With r²SCAN+D3(BJ), we obtain for a sheet of Bi2O2BrCl (Imma) (1 layer) a cleavage energy E_cl of 0.34 J/m2. With HSE06 hybrid DFT, we obtain for CsCd₃ScS₅ (R3m) a calculated bandgap of 2.67 eV. Calculations on the (110) Ti₅CuSb₂ surface (I4/mcm) with r2SCAN meta-GGA yield a surface formation energy of 1.62 J/m2. Calculations on CdIr₂Se₄ (Fd-3m) with r2SCAN meta-GGA yield a ρ_calc of 8.76 g cm⁻³, an energy relative to competing phases of 9 meV/atom and a cohesive energy of the solid of 4.10 eV atom⁻¹. Calculations on LaPb₃ (Pm-3m) with optB88-vdW yield a ΔH_f of -0.42 eV atom⁻¹. Experiment gives it a formation enthalpy of -0.5941 eV/atom (300 K, direct isoperibol calorimetry). Calculations on Li₂SiS₃ (Pna2₁) with r2SCAN meta-GGA yield a net magnetic moment μ of 0.00 μB/atom. With DFT (PBE), we obtain for Ti₅Ge₂C₃ (R-3m) a net magnetic moment μ of 0.00 μB/atom. Calculations on ordered KI₀.₇₅Cl₀.₂₅ (Pm-3m) with DFT (PBE) yield a calculated max. energy gap near E_F of 4.027 eV and a calculated energy gap between occupied and unoccupied states of 4.027 eV. Calculations on Tl₂ZnGeTe₄ (I-42m) with r²SCAN+rVV10 (remark: without LO-TO splitting) yield a highest optical phonon frequency at Γ of 229 cm⁻¹. Calculations on Al₃O₄Cl (R-3) with HSE06 hybrid DFT yield a calculated bandgap of 5.37 eV. Calculations on Na₄AuTeO₆ (C2/m) with r2SCAN meta-GGA yield a ΔH_f of -1.42 eV atom⁻¹. Calculations on NdNi₂As₂ (P4/nmm) with DFT (PBEsol) yield a ρ_calc of 8.48 g cm⁻³ and a DOS(E_F) of 0.35 per eV per atom.